* BaGeTeO6 (space group P312, trigonal): DFT (r2SCAN) 50 K vibrational entropy 16.2 J/(mol K), 100 K vibrational entropy 48.6 J/(mol K), 200 K vibrational entropy 115.2 J/(mol K), 298 K vibrational entropy 173.7 J/(mol K), 600 K vibrational entropy 305.1 J/(mol K), 1000 K vibrational entropy 413.1 J/(mol K)
* CaCoOS (space group P63mc, hexagonal): DFT (r2SCAN) 50 K vibrational entropy 6.8 J/(mol K), 100 K vibrational entropy 26.8 J/(mol K), 200 K vibrational entropy 67.6 J/(mol K), 298 K vibrational entropy 99.6 J/(mol K), 600 K vibrational entropy 164.0 J/(mol K), 1000 K vibrational entropy 213.6 J/(mol K)
* AlGeTe (space group R-3m, rhombohedral): r2SCAN+rVV10 50 K vibrational entropy 15.6 J/(mol K), 100 K vibrational entropy 38.7 J/(mol K), 200 K vibrational entropy 75.9 J/(mol K), 298 K vibrational entropy 102.0 J/(mol K), 600 K vibrational entropy 151.8 J/(mol K), 1000 K vibrational entropy 189.6 J/(mol K)
* titanium trisulfide (TiS3) (space group P21/m, monoclinic): r2SCAN+rVV10 50 K vibrational entropy 6.0 J/(mol K), 100 K vibrational entropy 24.8 J/(mol K), 200 K vibrational entropy 66.0 J/(mol K), 298 K vibrational entropy 98.4 J/(mol K), 600 K vibrational entropy 162.8 J/(mol K), 1000 K vibrational entropy 212.4 J/(mol K)
* Ca4P2Te (space group I-42d, tetragonal): r2SCAN+rVV10 50 K vibrational entropy 20.3 J/(mol K), 100 K vibrational entropy 72.8 J/(mol K), 200 K vibrational entropy 165.2 J/(mol K), 298 K vibrational entropy 228.2 J/(mol K), 600 K vibrational entropy 346.5 J/(mol K), 1000 K vibrational entropy 434.7 J/(mol K)
* TaMo2O8 (space group Cm, monoclinic): r2SCAN+U 50 K vibrational entropy 24 J/(mol K), 100 K vibrational entropy 70 J/(mol K), 200 K vibrational entropy 163 J/(mol K), 298 K vibrational entropy 236 J/(mol K), 600 K vibrational entropy 397 J/(mol K), 1000 K vibrational entropy 528 J/(mol K)
* Na2Fe2OSe2 (space group I4/mmm, tetragonal): DFT (r2SCAN) 50 K vibrational entropy 19.6 J/(mol K), 100 K vibrational entropy 74.2 J/(mol K), 200 K vibrational entropy 165.2 J/(mol K), 298 K vibrational entropy 228.2 J/(mol K), 600 K vibrational entropy 345.1 J/(mol K), 1000 K vibrational entropy 433.3 J/(mol K)
* Sr3Al2Ge2 (space group Immm, orthorhombic): DFT (r2SCAN) 50 K vibrational entropy 31.5 J/(mol K), 100 K vibrational entropy 97.3 J/(mol K), 200 K vibrational entropy 194.6 J/(mol K), 298 K vibrational entropy 259.0 J/(mol K), 600 K vibrational entropy 378.0 J/(mol K), 1000 K vibrational entropy 466.2 J/(mol K)
* rhodium sulphate (Rh2(SO4)3) (space group R-3, rhombohedral): DFT (r2SCAN) 50 K vibrational entropy 17 J/(mol K), 100 K vibrational entropy 65 J/(mol K), 200 K vibrational entropy 170 J/(mol K), 298 K vibrational entropy 262 J/(mol K), 600 K vibrational entropy 483 J/(mol K), 1000 K vibrational entropy 678 J/(mol K)
* Cs2SnSe3 (space group C2/m, monoclinic): r2SCAN+rVV10 50 K vibrational entropy 77.4 J/(mol K), 100 K vibrational entropy 151.8 J/(mol K), 200 K vibrational entropy 244.2 J/(mol K), 298 K vibrational entropy 301.2 J/(mol K), 600 K vibrational entropy 404.4 J/(mol K), 1000 K vibrational entropy 480.6 J/(mol K)
* delafossite SmCuO2: DFT (r2SCAN) 50 K vibrational entropy 14.0 J/(mol K), 100 K vibrational entropy 37.2 J/(mol K), 200 K vibrational entropy 76.8 J/(mol K), 298 K vibrational entropy 107.2 J/(mol K), 600 K vibrational entropy 170.0 J/(mol K), 1000 K vibrational entropy 219.2 J/(mol K)
* lithia (Li2O) (space group P42/mnm, tetragonal): DFT (r2SCAN) 50 K vibrational entropy 0.9 J/(mol K), 100 K vibrational entropy 5.7 J/(mol K), 200 K vibrational entropy 22.5 J/(mol K), 298 K vibrational entropy 40.5 J/(mol K), 600 K vibrational entropy 83.4 J/(mol K), 1000 K vibrational entropy 119.4 J/(mol K) [lab value: Li2O (Fm-3m): standard entropy = 37.57 J/(mol K) (298 K)]
* wurtzite gallium(III) arsenide (GaAs) (space group P63mc, hexagonal): DFT (r2SCAN) 50 K vibrational entropy 6.8 J/(mol K), 100 K vibrational entropy 21.2 J/(mol K), 200 K vibrational entropy 46.6 J/(mol K), 298 K vibrational entropy 64.4 J/(mol K), 600 K vibrational entropy 98.0 J/(mol K), 1000 K vibrational entropy 123.2 J/(mol K) [lab value: GaAs (F-43m): standard entropy = 64.2 J/(mol K) (298 K)]
* double perovskite La2CoFeO6 (space group R-3, rhombohedral): r2SCAN+U 50 K vibrational entropy 14 J/(mol K), 100 K vibrational entropy 53 J/(mol K), 200 K vibrational entropy 138 J/(mol K), 298 K vibrational entropy 211 J/(mol K), 600 K vibrational entropy 364 J/(mol K), 1000 K vibrational entropy 487 J/(mol K)
* chalcopyrite LISe (LiInSe2) (space group I-42d, tetragonal): r2SCAN+rVV10 50 K vibrational entropy 22.8 J/(mol K), 100 K vibrational entropy 54.8 J/(mol K), 200 K vibrational entropy 104.8 J/(mol K), 298 K vibrational entropy 140.4 J/(mol K), 600 K vibrational entropy 206.8 J/(mol K), 1000 K vibrational entropy 257.2 J/(mol K) [lab value: LiInSe2 (Pna21): standard entropy = 146.6 J/(mol K) (298.15 K, adiabatic calorimetry)]
* SrRuVO6 (space group P3, trigonal): DFT (r2SCAN) 50 K vibrational entropy 14.4 J/(mol K), 100 K vibrational entropy 47.7 J/(mol K), 200 K vibrational entropy 118.8 J/(mol K), 298 K vibrational entropy 179.1 J/(mol K), 600 K vibrational entropy 313.2 J/(mol K), 1000 K vibrational entropy 422.1 J/(mol K)